Simulation summary

Ti₂RhPd intermetallic (P4/mmm) / r2SCAN meta-GGA / energy above hull (E_hull): 30 meV atom⁻¹ / cohesive energy E_c: 5.39 eV atom⁻¹ / density of states at the Fermi level: 0.81 per eV per atom / unrenormalized Sommerfeld coefficient γ_0: 7.64 mJ/(mol K²) / theoretical density: 8.38 g/cc
magnesium indium sulfide MgIn₅S₈ (F4̄3m) / r2SCAN meta-GGA / energy above hull (E_hull): 39 meV atom⁻¹ / cohesive energy E_c: 3.53 eV atom⁻¹ / density of states at the Fermi level: 0.20 per eV per atom / unrenormalized Sommerfeld coefficient γ_0: 6.6 mJ/(mol K²) / theoretical density: 4.37 g/cc
Ba₂Mg₆ZnAl intermetallic (R3̄m) / r2SCAN meta-GGA / energy above hull (E_hull): 71 meV atom⁻¹ / cohesive energy E_c: 2.01 eV atom⁻¹ / density of states at the Fermi level: 0.42 per eV per atom / unrenormalized Sommerfeld coefficient γ_0: 9.9 mJ/(mol K²) / theoretical density: 2.91 g/cc
Ti₈Co₃Ag intermetallic (P4/mmm) / r2SCAN meta-GGA / energy above hull (E_hull): 9 meV atom⁻¹ / cohesive energy E_c: 4.75 eV atom⁻¹ / density of states at the Fermi level: 0.67 per eV per atom / unrenormalized Sommerfeld coefficient γ_0: 19.0 mJ/(mol K²) / theoretical density: 6.12 g/cc
Ca₃Ag₃SiP₂ (P6̄2m) / r2SCAN meta-GGA / energy above hull (E_hull): 22 meV atom⁻¹ / cohesive energy E_c: 3.66 eV atom⁻¹ / density of states at the Fermi level: 0.23 per eV per atom / unrenormalized Sommerfeld coefficient γ_0: 4.86 mJ/(mol K²) / theoretical density: 4.92 g/cc
Nb2Rh3Pt (Cmmm) / r2SCAN meta-GGA / energy above hull (E_hull): 50 meV atom⁻¹ / cohesive energy E_c: 6.38 eV atom⁻¹ / density of states at the Fermi level: 0.77 per eV per atom / unrenormalized Sommerfeld coefficient γ_0: 10.80 mJ/(mol K²) / theoretical density: 12.6 g/cc / DFT+SOC formation energy: -0.572 eV atom⁻¹
lanthanum palladium silicide LaPd₄Si₁₂ (Im3̄) / r2SCAN meta-GGA / energy above hull (E_hull): 166 meV atom⁻¹ / cohesive energy E_c: 4.73 eV atom⁻¹ / density of states at the Fermi level: 0.51 per eV per atom / unrenormalized Sommerfeld coefficient γ_0: 20.4 mJ/(mol K²) / theoretical density: 5.10 g/cc
La₂PtCuSn₄ intermetallic (Amm2) / r2SCAN meta-GGA / energy above hull (E_hull): 9 meV atom⁻¹ / cohesive energy E_c: 4.58 eV atom⁻¹ / density of states at the Fermi level: 0.30 per eV per atom / unrenormalized Sommerfeld coefficient γ_0: 5.68 mJ/(mol K²) / theoretical density: 8.43 g/cc / DFT+SOC formation energy: -0.760 eV atom⁻¹
K2ZrSnTe4 (P2/m) / r²SCAN+rVV10 / energy above hull (E_hull): 0.0 meV atom⁻¹ / cohesive energy E_c: 3.66 eV atom⁻¹ / density of states at the Fermi level: 0.05 per eV per atom / unrenormalized Sommerfeld coefficient γ_0: 0.88 mJ/(mol K²) / theoretical density: 4.89 g/cc / DFT+SOC formation energy: -0.985 eV atom⁻¹
WPt₆Au intermetallic (P4/mmm) / r2SCAN meta-GGA / energy above hull (E_hull): 28 meV atom⁻¹ / cohesive energy E_c: 5.86 eV atom⁻¹ / density of states at the Fermi level: 0.63 per eV per atom / unrenormalized Sommerfeld coefficient γ_0: 11.92 mJ/(mol K²) / theoretical density: 20.72 g/cc / DFT+SOC formation energy: -0.157 eV atom⁻¹
Ag₃Al₅ intermetallic (Amm2) / r2SCAN meta-GGA / energy above hull (E_hull): 38 meV atom⁻¹ / cohesive energy E_c: 3.32 eV atom⁻¹ / density of states at the Fermi level: 0.31 per eV per atom / unrenormalized Sommerfeld coefficient γ_0: 5.92 mJ/(mol K²) / theoretical density: 5.81 g/cc
Cs3K2UO6 (C2/m) / r2SCAN meta-GGA / energy above hull (E_hull): 59 meV atom⁻¹ / cohesive energy E_c: 4.36 eV atom⁻¹ / density of states at the Fermi level: 0.30 per eV per atom / unrenormalized Sommerfeld coefficient γ_0: 8.4 mJ/(mol K²) / theoretical density: 5.29 g/cc / DFT+SOC formation energy: -2.212 eV atom⁻¹
Ca₄NiAu intermetallic (C2/c) / r2SCAN meta-GGA / energy above hull (E_hull): 64 meV atom⁻¹ / cohesive energy E_c: 3.05 eV atom⁻¹ / density of states at the Fermi level: 0.56 per eV per atom / unrenormalized Sommerfeld coefficient γ_0: 7.86 mJ/(mol K²) / theoretical density: 4.04 g/cc / DFT+SOC formation energy: -0.320 eV atom⁻¹
barium palladium germanide BaPd₂Ge₂ (P4/nmm) / r2SCAN meta-GGA / energy above hull (E_hull): 46 meV atom⁻¹ / cohesive energy E_c: 4.27 eV atom⁻¹ / density of states at the Fermi level: 0.52 per eV per atom / unrenormalized Sommerfeld coefficient γ_0: 6.10 mJ/(mol K²) / theoretical density: 7.78 g/cc
Sr₃Pd₄Al₄ intermetallic (Immm) / r2SCAN meta-GGA / energy above hull (E_hull): 52 meV atom⁻¹ / cohesive energy E_c: 3.96 eV atom⁻¹ / density of states at the Fermi level: 0.37 per eV per atom / unrenormalized Sommerfeld coefficient γ_0: 9.7 mJ/(mol K²) / theoretical density: 5.72 g/cc
RbTcH2Cl8 (P-1) / r²SCAN+rVV10 / energy above hull (E_hull): 52 meV atom⁻¹ / cohesive energy E_c: 2.94 eV atom⁻¹ / density of states at the Fermi level: 0.23 per eV per atom / unrenormalized Sommerfeld coefficient γ_0: 6.6 mJ/(mol K²) / theoretical density: 2.62 g/cc
silver sulfide AgS₂ (Pa3̄) / r2SCAN meta-GGA / energy above hull (E_hull): 0.0 meV atom⁻¹ / cohesive energy E_c: 3.01 eV atom⁻¹ / density of states at the Fermi level: 0.44 per eV per atom / unrenormalized Sommerfeld coefficient γ_0: 3.12 mJ/(mol K²) / theoretical density: 4.80 g/cc
zirconium cobalt antimonide Zr₅CoSb₃ (P6₃/mcm) / r2SCAN meta-GGA / energy above hull (E_hull): 17 meV atom⁻¹ / cohesive energy E_c: 5.27 eV atom⁻¹ / density of states at the Fermi level: 0.53 per eV per atom / unrenormalized Sommerfeld coefficient γ_0: 11.34 mJ/(mol K²) / theoretical density: 7.85 g/cc / DFT+SOC formation energy: -0.734 eV atom⁻¹
NbC (P63/mmc) / r2SCAN meta-GGA / energy above hull (E_hull): 24 meV atom⁻¹ / cohesive energy E_c: 7.64 eV atom⁻¹ / density of states at the Fermi level: 0.37 per eV per atom / unrenormalized Sommerfeld coefficient γ_0: 1.74 mJ/(mol K²) / theoretical density: 7.75 g/cc [experiment: NbC (Fm-3m): Sommerfeld coefficient 3 mJ/(mol K²) (from the normal state's heat capacity, on a pressed powder); NbC (NaCl type, Fm-3m): cohesive energy 8.16 eV per atom; NbC (face-centred cubic, Fm-3m): density 7.85 g/cm³ (theoretical density)]
LaNiRhZn intermetallic (R3m) / r2SCAN meta-GGA / energy above hull (E_hull): 76 meV atom⁻¹ / cohesive energy E_c: 4.36 eV atom⁻¹ / density of states at the Fermi level: 0.62 per eV per atom / unrenormalized Sommerfeld coefficient γ_0: 5.84 mJ/(mol K²) / theoretical density: 7.91 g/cc
Mg2V4O9 (C2/c) / r²SCAN+U / energy above hull (E_hull): 43 meV atom⁻¹ / density of states at the Fermi level: 0.14 per eV per atom / unrenormalized Sommerfeld coefficient γ_0: 4.8 mJ/(mol K²) / theoretical density: 4.42 g/cc
magnesium manganese carbide MgMn₃C (P4mm) / r2SCAN meta-GGA / energy above hull (E_hull): 6 meV atom⁻¹ / cohesive energy E_c: 3.86 eV atom⁻¹ / density of states at the Fermi level: 0.34 per eV per atom / unrenormalized Sommerfeld coefficient γ_0: 4.05 mJ/(mol K²) / theoretical density: 4.99 g/cc
Hf₇Co₃ intermetallic (P6₃mc) / r2SCAN meta-GGA / energy above hull (E_hull): 69 meV atom⁻¹ / cohesive energy E_c: 6.05 eV atom⁻¹ / density of states at the Fermi level: 0.92 per eV per atom / unrenormalized Sommerfeld coefficient γ_0: 21.7 mJ/(mol K²) / theoretical density: 12.78 g/cc / DFT+SOC formation energy: -0.188 eV atom⁻¹
titanium tungsten carbide Ti₃WC₄ (R3̄m) / r2SCAN meta-GGA / energy above hull (E_hull): 57 meV atom⁻¹ / cohesive energy E_c: 7.31 eV atom⁻¹ / density of states at the Fermi level: 0.23 per eV per atom / unrenormalized Sommerfeld coefficient γ_0: 4.24 mJ/(mol K²) / theoretical density: 7.67 g/cc / DFT+SOC formation energy: -0.741 eV atom⁻¹
IrPtGe₆S₂ (P1̄) / r2SCAN meta-GGA / energy above hull (E_hull): 123 meV atom⁻¹ / cohesive energy E_c: 4.47 eV atom⁻¹ / density of states at the Fermi level: 0.31 per eV per atom / unrenormalized Sommerfeld coefficient γ_0: 7.4 mJ/(mol K²) / theoretical density: 7.64 g/cc / DFT+SOC formation energy: -0.261 eV atom⁻¹
lithium samarium germanide Li₈Sm₇Ge₁₀ (Cmmm) / r2SCAN meta-GGA / energy above hull (E_hull): 0.0 meV atom⁻¹ / density of states at the Fermi level: 0.15 per eV per atom / unrenormalized Sommerfeld coefficient γ_0: 8.8 mJ/(mol K²) / theoretical density: 6.17 g/cc
zirconium cobalt germanide ZrCo₆Ge₆ (P6/mmm) / r2SCAN meta-GGA / energy above hull (E_hull): 60 meV atom⁻¹ / cohesive energy E_c: 4.59 eV atom⁻¹ / density of states at the Fermi level: 0.52 per eV per atom / unrenormalized Sommerfeld coefficient γ_0: 16.0 mJ/(mol K²) / theoretical density: 8.72 g/cc [experiment: density 8.45 g/cm³]
IrPtZnGa intermetallic (Pmmm) / r2SCAN meta-GGA / energy above hull (E_hull): 48 meV atom⁻¹ / cohesive energy E_c: 4.78 eV atom⁻¹ / density of states at the Fermi level: 0.27 per eV per atom / unrenormalized Sommerfeld coefficient γ_0: 2.52 mJ/(mol K²) / theoretical density: 15.47 g/cc / DFT+SOC formation energy: -0.474 eV atom⁻¹
La₈MgAg₂ intermetallic (C2/m) / r2SCAN meta-GGA / energy above hull (E_hull): 28 meV atom⁻¹ / cohesive energy E_c: 3.64 eV atom⁻¹ / density of states at the Fermi level: 1.04 per eV per atom / unrenormalized Sommerfeld coefficient γ_0: 26.8 mJ/(mol K²) / theoretical density: 6.22 g/cc
AgCu₂TeSe₄ (I4̄2m) / r²SCAN+rVV10 / energy above hull (E_hull): 92 meV atom⁻¹ / cohesive energy E_c: 3.13 eV atom⁻¹ / density of states at the Fermi level: 0.63 per eV per atom / unrenormalized Sommerfeld coefficient γ_0: 11.84 mJ/(mol K²) / theoretical density: 5.79 g/cc / DFT+SOC formation energy: -0.036 eV atom⁻¹
cubic Laves phase LuAl₂ (Fd3̄m) / r2SCAN meta-GGA / energy above hull (E_hull): 0.0 meV atom⁻¹ / cohesive energy E_c: 4.38 eV atom⁻¹ / density of states at the Fermi level: 0.56 per eV per atom / unrenormalized Sommerfeld coefficient γ_0: 3.99 mJ/(mol K²) / theoretical density: 6.65 g/cc [experiment: Sommerfeld coefficient 5.61 mJ/(mol K²) (with a small amount of a second phase, below 20 K, from the heat capacity, on a polycrystal), density 6.552 g/cm³ (X-ray density)]
Mg2Pd5SnSi2 (P4/mbm) / r2SCAN meta-GGA / energy above hull (E_hull): 69 meV atom⁻¹ / cohesive energy E_c: 4.24 eV atom⁻¹ / density of states at the Fermi level: 0.30 per eV per atom / unrenormalized Sommerfeld coefficient γ_0: 7.1 mJ/(mol K²) / theoretical density: 7.69 g/cc / DFT+SOC formation energy: -0.582 eV atom⁻¹